DFT results

Q: What does GFN1-xTB (tight binding) give for Ge2 Si1 (space group No. 20)?
A: The calculated largest energy gap near the Fermi level is 0.817 eV and the calculated energy separation between the highest filled and lowest empty states is 0.817 eV.

Task: estimate the DD-r2SCANH result for Oᵢ[0] in As2 Ga4 P1 Sb1 (space group No. 111) (cell size N_atoms = 32).
Answer: calculated largest energy gap near the Fermi level 1.014 eV and calculated energy separation between the highest filled and lowest empty states 1.014 eV

Q: What does r2SCAN+D3(BJ) give for Pb_Bi (site 3 of 4) in Bi4 Sb1 Sc1 Te9 (space group No. 8) (substituted fraction x = 1/12)?
A: The calculated largest energy gap near the Fermi level is 0.908 eV and the calculated energy separation between the highest filled and lowest empty states is 0.000 eV.

Q: What does HSE give for S_Te[0] (site 1 of 2) in In2 Li2 S1 Te3 (space group No. 5) (cell size N_atoms = 32)?
A: The calculated largest energy gap near the Fermi level is 2.237 eV and the calculated energy separation between the highest filled and lowest empty states is 2.237 eV.

Q: What does PBEsol0 give for Ge substituting for Se in Ga2Se2Te (space group I41md) (1 in 16)?
A: The calculated largest energy gap near the Fermi level is 3.070 eV and the calculated energy separation between the highest filled and lowest empty states is 3.070 eV.

Q: What does GGA-PBEsol give for Sn_Se in B4 MgSe (substituted fraction x = 1/24)?
A: The calculated largest energy gap near the Fermi level is 1.063 eV.
Experiment gives undoped MgSe (zincblende, F-43m) a band gap of 4.0 eV.

Task: estimate the PBEsol+SOC result for γ-Mg₂GeO₄.
Answer: calculated largest energy gap near the Fermi level 3.303 eV and calculated energy separation between the highest filled and lowest empty states 3.303 eV
When Mg2GeO4 (spinel, Fd-3m) is measured, the optical gap is 5.1 eV (film, spectroscopic ellipsometry).

Task: estimate the HSE result for Ba2 Br2 Hg1 O2 (space group No. 12).
Answer: calculated largest energy gap near the Fermi level 4.920 eV and calculated energy separation between the highest filled and lowest empty states 4.920 eV

Q: What does GW (G0W0@r2SCAN) give for CdSn3Zn2O6 (space group Pm)?
A: The calculated largest energy gap near the Fermi level is 0.888 eV and the calculated energy separation between the highest filled and lowest empty states is 0.888 eV.

Q: What does HSE give for GaAl2P3 (space group Pm)?
A: The calculated largest energy gap near the Fermi level is 2.284 eV and the calculated energy separation between the highest filled and lowest empty states is 2.284 eV.

Task: estimate the HSE result for Ti_Hf in a sheet of Hf1 S2 (x_Ti = 6.25%).
Answer: calculated largest energy gap near the Fermi level 1.996 eV and calculated energy separation between the highest filled and lowest empty states 1.996 eV

Task: estimate the rSCAN result for Sc substituting for Ga in alpha-AgGaO2 (space group R-3m) (1 in 7).
Answer: calculated largest energy gap near the Fermi level 1.317 eV and calculated energy separation between the highest filled and lowest empty states 1.317 eV
As measured, undoped AgGaO2 (α, delafossite, R-3m) has a band gap of 2.38 eV.

Task: estimate the r2SCANh result for ZnO (space group P3m1).
Answer: calculated largest energy gap near the Fermi level 2.133 eV and calculated energy separation between the highest filled and lowest empty states 2.133 eV
As measured, ZnO (phase not stated) has a band gap of 3.37 eV (direct, bulk, approximate).

Task: estimate the DD-RSH-CAM result for Sb_P in Al4 As3 P1 (space group No. 121) (substituted fraction x = 1/5).
Answer: calculated largest energy gap near the Fermi level 2.151 eV and calculated energy separation between the highest filled and lowest empty states 2.151 eV

Task: estimate the RS-DDH result for B7 Mg1 (space group No. 12).
Answer: calculated largest energy gap near the Fermi level 2.146 eV and calculated energy separation between the highest filled and lowest empty states 2.146 eV
In experiments on B7 Mg1 (Imma), the band gap is 1.9 eV (single crystal, UV-vis spectroscopy).

Task: estimate the HSE result for As substituting for S in CoAl2S4 (space group I41/amd) (1 in 16) (remark: not the ground state).
Answer: calculated largest energy gap near the Fermi level 0.609 eV, calculated energy separation between the highest filled and lowest empty states 0.000 eV, cell spin magnetic moment 11 μB and largest local spin magnetic moment μ_spin 2.566 μB

Q: What does HSE give for S substituting for N (site 1 of 2) in Ga5AlN2P4 (space group Cm) (1 in 6)?
A: The calculated largest energy gap near the Fermi level is 1.109 eV and the calculated energy separation between the highest filled and lowest empty states is 0.000 eV.

Task: estimate the PBEsol+D3(BJ) result for As1 S2 Te1 (space group No. 1).
Answer: calculated largest energy gap near the Fermi level 0.841 eV and calculated energy separation between the highest filled and lowest empty states 0.841 eV

Q: What does HSE give for P_Al[0] (site 2 of 3) in Al3 As5 In3 P1 (space group No. 146) (cell size N_atoms = 24)?
A: The calculated largest energy gap near the Fermi level is 0.529 eV and the calculated energy separation between the highest filled and lowest empty states is 0.529 eV.

Q: What does GGA-PBEsol give for V_Cl[0] (1-fold site) in Cl5 Cs2 In1 (space group No. 107) (cell size N_atoms = 32)?
A: The calculated largest energy gap near the Fermi level is 1.900 eV and the calculated energy separation between the highest filled and lowest empty states is 0.565 eV.

Task: estimate the HISS result for Ba_Sr in Cr1 O6 Sc1 Sr3 (space group No. 167) (x_Ba = 16.7%) (remark: not the ground state).
Answer: calculated largest energy gap near the Fermi level 5.171 eV, calculated energy separation between the highest filled and lowest empty states 5.171 eV, cell spin magnetic moment 6 μB and largest local spin magnetic moment μ_spin 2.577 μB

Task: estimate the r2SCAN+rVV10 result for Pb_In (6-fold site) in In2 Mg1 O4 (space group No. 74) (substituted fraction x = 1/8).
Answer: calculated largest energy gap near the Fermi level 1.270 eV and calculated energy separation between the highest filled and lowest empty states 0.000 eV

Q: What does HSE give for I6 In2 Rb1 Y1 (space group No. 146)?
A: The calculated largest energy gap near the Fermi level is 3.172 eV and the calculated energy separation between the highest filled and lowest empty states is 3.172 eV.

Q: What does HSE give for Zr_Sn[0] (site 1 of 2) in Au4 Hf2 Sn4 Zr1 (space group No. 121) (cell size N_atoms = 33)?
A: The calculated largest energy gap near the Fermi level is 0.557 eV and the calculated energy separation between the highest filled and lowest empty states is 0.557 eV.

Q: What does DSH give for Pb_Sc in Cs1 S2 Sc1 (space group No. 166) (substituted fraction x = 1/7)?
A: The calculated largest energy gap near the Fermi level is 1.688 eV, the calculated energy separation between the highest filled and lowest empty states is 1.039 eV, the cell spin magnetic moment is 1 μB and the largest local spin magnetic moment μ_spin is 0.177 μB.

Q: What does DD-RSH-CAM give for YWN3 (space group Pm)?
A: The calculated largest energy gap near the Fermi level is 2.124 eV and the calculated energy separation between the highest filled and lowest empty states is 2.124 eV.

Task: estimate the HSE result for KSrBrI2 (space group Cmcm).
Answer: calculated largest energy gap near the Fermi level 4.684 eV and calculated energy separation between the highest filled and lowest empty states 4.684 eV

Task: estimate the r²SCAN result for Cl_Ge in antifluorite Mg₂Ge (substituted fraction x = 1/16).
Answer: calculated largest energy gap near the Fermi level 0.335 eV and calculated energy separation between the highest filled and lowest empty states 0.000 eV
Experiment gives undoped Mg2Ge (antifluorite, Fm-3m) a band gap of 0.54 eV (298 K, indirect).

Q: What does TASK give for C1 S1 Y2 (space group No. 166)?
A: The calculated largest energy gap near the Fermi level is 0.512 eV and the calculated energy separation between the highest filled and lowest empty states is 0.512 eV.

Q: What does GGA-PBEsol give for Cl3 K1 (space group No. 2)?
A: The calculated largest energy gap near the Fermi level is 2.356 eV and the calculated energy separation between the highest filled and lowest empty states is 2.356 eV.

Task: estimate the DD-r2SCANH result for Pb substituting for In in YTl2InBr6 (space group R3) (1 in 4) (remark: doubtful).
Answer: calculated largest energy gap near the Fermi level 2.585 eV

Q: What does PBEsol+D3(BJ) give for V_Ba[0] in Ag1 Ba2 I1 O6 (space group No. 148) (cell size N_atoms = 40) (remark: doubtful: the moment doesn't fit the electron count, so bands are partly filled on this k-mesh)?
A: The calculated largest energy gap near the Fermi level is 0.553 eV and the calculated energy separation between the highest filled and lowest empty states is 0.000 eV.